Computed values

1. cesium hexafluorobismuthate (CsBiF6) (space group R-3): PBE0 mean atomic volume 21 Å3/atom [experimental value: volume 18.78 Å³/atom (diffraction)]
2. Mg9Se8I2 (space group R-3m): r²SCAN+rVV10 mean atomic volume 22 Å3/atom
3. thorium rhodium boride (ThRh2B2) (space group Fddd): r²SCAN mean atomic volume 15 Å3/atom
4. NaLiBa2 intermetallic (space group Pm-3m): r²SCAN mean atomic volume 48 Å3/atom
5. LiCaAu intermetallic (space group F-43m): r²SCAN mean atomic volume 26 Å3/atom
6. wurtzite silver bromide: PET-OMAD-S+D3(BJ) (machine-learned potential) mean atomic volume 28 Å3/atom [experimental value: AgBr (Fm-3m): volume 24.04 Å³/atom (diffraction)]
7. strontium aluminum boride (SrAlB4) (space group P6/mmm): r²SCAN mean atomic volume 11 Å3/atom
8. iron vanadium sulfide (Fe3VS4) (space group P63mc): r²SCAN+rVV10 mean atomic volume 15 Å3/atom
9. AuGa2 intermetallic (space group Fm-3m): PET-OMAD-S (machine-learned potential) mean atomic volume 19 Å3/atom [experimental value: volume 18.57 Å³/atom (diffraction)]
10. Ba2Ca(BO3)2 (space group C2/m): r²SCAN+rVV10 mean atomic volume 14 Å3/atom [experimental value: volume 13.76 Å³/atom (diffraction)]
11. Ca7Sb3ON (space group Cmmm): r²SCAN+rVV10 mean atomic volume 24 Å3/atom
12. iron thorium telluride (FeThTe) (space group Pnma), ISPIN = 1: r²SCAN+rVV10 mean atomic volume 23 Å3/atom